Experimental results

Task: give the experimental result for ReOF4 (C2/c, Z = 16, diffraction).
Answer: volume of the unit cell 1424 Å³

Q: What volume of the unit cell has been measured for KH3C2S3 (P21/c, 36 atoms per cell, 200 K, diffraction)?
A: 647.4 Å³.

Q: What volume of the unit cell has been measured for HgBa2CaCu2O6 (tetragonal, P4/mmm, 12 atoms per cell, Tc 123 K)?
A: 188.5 Å³.

Task: give the experimental result for SrTiO3 (tetragonal, I4/mcm, Z = 4, below 105 K).
Answer: volume of the unit cell 236.7 Å³

Q: What volume of the unit cell has been measured for Pu2O3 (P-3m1, 5 atoms per cell, diffraction)?
A: 76.07 Å³.

Task: give the experimental result for V (Im-3m, 2 atoms per cell, diffraction).
Answer: volume of the unit cell 27.76 Å³

Q: What volume of the unit cell has been measured for EuCdGeSe4 (Ama2, 28 atoms per cell, 293 K, X-ray diffraction)?
A: 762.7 Å³.

Q: What volume of the unit cell has been measured for Ca (cubic, Fm-3m, 4 atoms per cell, phase identified in plasma-sprayed ZrO2-CaO coating, X-ray diffraction)?
A: 174.5 Å³.

Task: give the experimental result for SrCu2Si2 (I4/mmm, Z = 2, diffraction).
Answer: volume of the unit cell 176.4 Å³

Task: give the experimental result for RbGa3P6O20 (C2221, 120 atoms per cell, 298 K, diffraction).
Answer: volume of the unit cell 1579 Å³

Q: What volume of the unit cell has been measured for NdHSO5 (P21/c, Z = 4, 293 K, diffraction)?
A: 365.5 Å³.

Task: give the experimental result for TlV2I3O13 (Ima2, Z = 4, 293 K, diffraction).
Answer: volume of the unit cell 1158 Å³

Q: What volume of the unit cell has been measured for Cr23C6 (complex cubic, Fm-3m, Z = 4, 298 K)?
A: 1208 Å³.

Q: What volume of the unit cell has been measured for CsLu2Cu3Se5 (Cmcm, 44 atoms per cell, diffraction)?
A: 1019 Å³.

Q: What volume of the unit cell has been measured for Na2Y2B2TeO10 (P21/c, 34 atoms per cell, 293 K, diffraction)?
A: 407.9 Å³.

Task: give the experimental result for Sr3MoN4 (Pbca, 64 atoms per cell, diffraction).
Answer: volume of the unit cell 1170 Å³